First-principles data

With VASP (PBEsol), we obtain for GaSb grown in a hydrogen ambient (10^−1 bar, 700 °C, anion share 0.66) with Zn at a doping level of 10^20.6 cm⁻³ and given a post-growth anneal at 400 °C a log10 of the holes per cm³ of 20.60.
Calculations on CaMnO2 in R-3m with HSE06 yield a formation energy of -2.42 eV/atom.
Calculations on CsB2C4 in P-62m with r²SCAN yield a formation energy of -0.04 eV/atom.
With GGA-PBE, we obtain for WNbB₂ in No. 38 a density of 11.33 g/cm³, an energy above competing phases of -15 meV/atom, a cohesive energy of 7.58 eV/atom and a states at Fermi level of 0.39 per eV per atom.
Calculations on BaLiF₃ in No. 221 (at 6 GPa) with PBE0@PBE yield a calculated band gap of 9.76 eV. In experiments on BaLiF3 (Pm-3m) at ambient pressure, the band gap is 9.8 eV.
Calculations on ordered Mg₀.₅Zn₀.₅ in No. 198 with r²SCAN yield a volume of 18.1 Å³/atom.
Calculations on RbGeI₃ in No. 167 (temperature: 300) with PET-OMAD, anharmonic (SCPH), at 300 K (on a structure that the potential relaxed and DFT didn't) yield a volume at 300 K by SCPH in a learned potential of 40.46 Å³ per atom. Experimentally, RbGeI3 (Pm-3m) has a volume of 43.07 Å³/atom (diffraction).
With PBEsol+D3, we obtain for Al₂ZnO₄ spinel in No. 227 (uniaxially strained by +2.4% along [001], zero transverse strain) a calculated band gap of 3.81 eV.
With PET-MAD-S 1.6 (machine-learned potential), we obtain for WTaGeSi₃ in No. 8 a shear modulus (Hill average) of 142.3 GPa, a Young's modulus (Hill average) of 333.2 GPa, a highest zone-centre vibration of the computed cell of 366.5 cm⁻¹, a Poisson's ratio (Hill average) of 0.171, a longitudinal speed of sound in a polycrystal of 5.950 km/s and a transverse speed of sound in a polycrystal of 3.748 km/s.
Calculations on Mo in Im-3m with r²SCAN yield a density of states within about 0.2 eV of the Fermi level of 0.562 states/eV per atom and a mean Fermi velocity of 8.380 10⁵ m/s.
With r²SCAN+rVV10, we obtain for Tl2SeO4 in P-3m1 a density of 7.21 g/cm³, an energy above competing phases of 7 meV/atom and a cohesive energy of 3.61 eV/atom. As measured, Tl2SeO4 (orthorhombic, Pnma) has a density of 6.875 g/cm³ (298 K).
With GGA-PBEsol, we obtain for La2O2Se in P-3m1 (+2.25% uniaxial strain along [0001]) a mean transverse strain of -0.624 %.